First-principles data

When SrPd₁₁Si [C2/m, no. 12] is calculated with r2SCAN, the interband ε2 (0.5 eV) is 94, the interband ε2 (0.75 eV) is 58, the interband ε2 (1 eV) is 39, the interband ε2 (1.25 eV) is 31, the interband ε2 (1.5 eV) is 25 and the interband ε2 (2 eV) is 19.

We ran r²SCAN+rVV10 on BaAuN [C2/m, no. 12] and found that its resistivity times mean free path along worst axis is 282 ×10⁻¹⁶ Ω m².

We ran r2SCAN on Ir₂Al₈Ge [C2/m, no. 12] and found that its states at the Fermi level is 0.24 per eV per atom.

We ran r²SCAN+rVV10 with HSE06 band edges on a vacant Se site (Va_Se) in In₂GeSe [I4̄2d, no. 122] (optimal growth conditions for forming the defect) and found that its formation energy with Fermi level in mid gap is 1.52 eV.

We ran optB88-vdW on C₅H₄Br₂OS₂ [C2/c, no. 15] and found that its mean electron mass is 2.43 electron masses.

We ran r²SCAN+rVV10 on P6₂22 TaGe₂(101̄0) on P6₂22 NbGe₂(101̄0), lattice match 2 and found that its work of separation is 3.94 J/m², its shortest distance across is 2.66 Å and its contact potential is -0.578 eV.

When the (101) surface of HfZrSb [Pnma] is calculated with r2SCAN, the work function is 3.8 eV.

When Zr₅GaSb₃ [P6₃/mcm, no. 193] is calculated with r2SCAN, the electrons per atom (filled shells, Zr 4d) is 3.3, the band centre from the Fermi level (filled shells, Zr 4d) is -2.24 eV, the electrons per atom (filled shells, Ga 4s) is 1.1, the band centre from the Fermi level (filled shells, Ga 4s) is -6.89 eV, the electrons per atom (filled shells, Ga 4p) is 2.2 and the band centre from the Fermi level (filled shells, Ga 4p) is -2.80 eV.

When Sr₆Au₂P [Pnnm, no. 58] is calculated with r2SCAN, the field gradient Vzz (P) is -0.35 ×10²¹ V/m² and the field gradient's asymmetry (P) is 0.64.

We ran sX-LDA on IrPt₂Al₂ [P3̄m1, no. 164] and found that its volume is 14 Å³ per atom.

We ran r2SCAN on Ba3Bi2O6 [P-1] and found that its energy above hull is 0.0 meV/atom, its cohesive energy is 4.74 eV/atom, its density is 6.66 g/cm³ and its formation energy with spin-orbit coupling is -2.163 eV/atom.

We ran LDA on In₂Ga₂Sb₃As [P3m1, no. 156] and found that its density of states within about 0.2 eV of the Fermi level is 0.083 states/eV per atom.

When C14H10P4 [P-1] is calculated with rVV10, the mean electron mass is 1.02 electron masses.

We ran r2SCAN on Na₅ReO₆ [C2/m, no. 12] and found that its static permittivity is 13.

We ran r²SCAN+rVV10 on ScIn₁₇N₁₈ [R3m, no. 160] and found that its energy of formation is -0.2 eV per atom.

We ran B3LYP on RuGa2 [Fddd] and found that its energy of formation is -0.4 eV per atom. In experiments on it, the formation enthalpy is -123 kJ/mol (powder, high-temperature direct synthesis calorimetry).

We ran band alignment (HSE06, as a correction to r²SCAN+rVV10) on the (100) surface of Sr₂FeSbO₆ [C2/m, no. 12] (remark: from the mean of two faces 2.2 eV apart; about 1.6 eV more on a face of like energy) and found that its barrier for holes from InP by HSE06 at the most stable face is -0.08 eV.

We ran r2SCAN on BaPt₅ [P6/mmm, no. 191] and found that its interband ε2 (0.5 eV) is 95, its interband ε2 (0.75 eV) is 51, its interband ε2 (1 eV) is 41, its interband ε2 (1.25 eV) is 37, its interband ε2 (1.5 eV) is 29 and its interband ε2 (2 eV) is 23.

We ran r2SCAN on W₃Mo₁₃ [Amm2, no. 38] and found that its interband ε2 (0.5 eV) is 17, its interband ε2 (0.75 eV) is 21, its interband ε2 (1 eV) is 20, its interband ε2 (1.25 eV) is 18, its interband ε2 (1.5 eV) is 21 and its interband ε2 (2 eV) is 31.

We ran r2SCAN on Mg₄In₇Bi [C2/m, no. 12] and found that its elastic constant (C44) is 16.0 GPa, its elastic constant (C55) is 10.2 GPa, its elastic constant (C66) is 4.4 GPa, its elastic constant (C15) is 7.3 GPa, its elastic constant (C25) is -0.4 GPa and its elastic constant (C35) is 4.0 GPa.

We ran r²SCAN+rVV10 on CsAtF [I4/mmm, no. 139] and found that its energy of formation is -1.9 eV per atom.

When SrAl₂Te₂Se₂ [Cccm, no. 66] is calculated with r²SCAN+rVV10, the rms displacement at 298 K (Sr, a) is 0.162 Å, the rms displacement at 298 K (Sr, b) is 0.153 Å, the rms displacement at 298 K (Sr, c) is 0.113 Å, the rms displacement at 298 K (Al, a) is 0.093 Å, the rms displacement at 298 K (Al, b) is 0.120 Å and the rms displacement at 298 K (Al, c) is 0.122 Å.

When ZnGa₂GeO₆ [P6̄m2, no. 187] is calculated with MACE-MPA-0 (machine-learned potential), the lowest optical phonon at the zone centre (negative if imaginary) is 65.91 cm⁻¹.

We ran LDA on C₁₈H₁₆N₄O₂ [P1̄, no. 2] (remark: doubtful) and found that its mean electron mass is 5.36 electron masses.